DFT results

orthorhombic ZnY₄Te₃ in #65 was studied in r2SCAN+rVV10, where its modulus of elasticity in shear equals 33.8 GPa, its Young's modulus equals 85.8 GPa, its Poisson's ratio equals 0.27, its mass density equals 5.92 g/cm³, its bulk modulus under hydrostatic loading equals 61.9 GPa and its elastic anisotropy index Aᵁ equals 1.7.

tetragonal ZnCuAgSiTe₄ in #82 was studied in r2SCAN+rVV10, where its modulus of elasticity in shear equals 21.3 GPa, its Young's modulus equals 56.7 GPa, its Poisson's ratio equals 0.33, its mass density equals 5.80 g/cm³, its bulk modulus under hydrostatic loading equals 54.9 GPa and its elastic anisotropy index Aᵁ equals 0.71.

Within r2SCAN, zircon-type ScAsO4 in I41/amd is found to have a modulus of elasticity in shear of 76.9 GPa, a Young's modulus of 199 GPa, a Poisson's ratio of 0.30, a mass density of 4.41 g/cm³, a bulk modulus under hydrostatic loading of 158 GPa and an elastic anisotropy index Aᵁ of 0.91.

tetragonal Tl₂HgSb in #123 was studied in r2SCAN+rVV10, where its modulus of elasticity in shear equals 10 GPa and its Young's modulus equals 27.9 GPa.

Within r2SCAN+rVV10, HgZnSe2 in Pmn21 is found to have a modulus of elasticity in shear of 19.5 GPa, a Young's modulus of 52.8 GPa, a Poisson's ratio of 0.35, a mass density of 6.92 g/cm³, a bulk modulus under hydrostatic loading of 58.8 GPa and an elastic anisotropy index Aᵁ of 1.2.

Within r2SCAN, tetragonal Pd₅MgCaP₂ in #123 is found to have a modulus of elasticity in shear of 58.2 GPa, a Young's modulus of 153 GPa, a Poisson's ratio of 0.31, a mass density of 7.71 g/cm³, a bulk modulus under hydrostatic loading of 136 GPa and an elastic anisotropy index Aᵁ of 0.42.

Within r2SCAN+rVV10, tetragonal Al₂SiTe in #122 is found to have a modulus of elasticity in shear of 33 GPa and a Young's modulus of 83 GPa.

In the lab, NaZnF3 (Cmcm) shows a bulk modulus of 69.88 GPa (synchrotron X-ray diffraction in a diamond anvil cell). Within r2SCAN, CaIrO3-type sodium trifluorozincate is found to have a modulus of elasticity in shear of 31.8 GPa, a Young's modulus of 83.4 GPa, a Poisson's ratio of 0.31, a mass density of 4.28 g/cm³, a bulk modulus under hydrostatic loading of 72.5 GPa and an elastic anisotropy index Aᵁ of 0.70.

Within r2SCAN, cubic Mn₄MoSc in #216 is found to have a modulus of elasticity in shear of 65.8 GPa, a Young's modulus of 158 GPa, a Poisson's ratio of 0.20, a mass density of 6.63 g/cm³, a bulk modulus under hydrostatic loading of 88.5 GPa and an elastic anisotropy index Aᵁ of 0.02.

triclinic MoVCrO₇ in #2 was studied in r2SCAN+U, where its modulus of elasticity in shear equals 30.4 GPa, its Young's modulus equals 81.6 GPa, its Poisson's ratio equals 0.34, its mass density equals 3.70 g/cm³, its bulk modulus under hydrostatic loading equals 80.0 GPa and its elastic anisotropy index Aᵁ equals 1.7.

Within r2SCAN+rVV10, triclinic C₂₇H₂₉NO₆S in #1 is found to have a modulus of elasticity in shear of 5.0 GPa, a Young's modulus of 13.3 GPa, a Poisson's ratio of 0.33, a mass density of 1.43 g/cm³, a bulk modulus under hydrostatic loading of 12.5 GPa and an elastic anisotropy index Aᵁ of 0.93.

monoclinic CdCu₂GeTeSe₃ in #8 was studied in r2SCAN+rVV10, where its modulus of elasticity in shear equals 23.7 GPa, its Young's modulus equals 63.3 GPa, its Poisson's ratio equals 0.33, its mass density equals 5.84 g/cm³, its bulk modulus under hydrostatic loading equals 63.4 GPa and its elastic anisotropy index Aᵁ equals 0.93.